Q: What unit cell volume has been measured for TiO2 (I41/amd, 12 atoms per cell, diffraction)?
A: 134.1 Å³.

Task: give the experimental result for C6H20O4N4SCl2 (C2/c, Z = 4, 110 K, diffraction).
Answer: unit cell volume 1352 Å³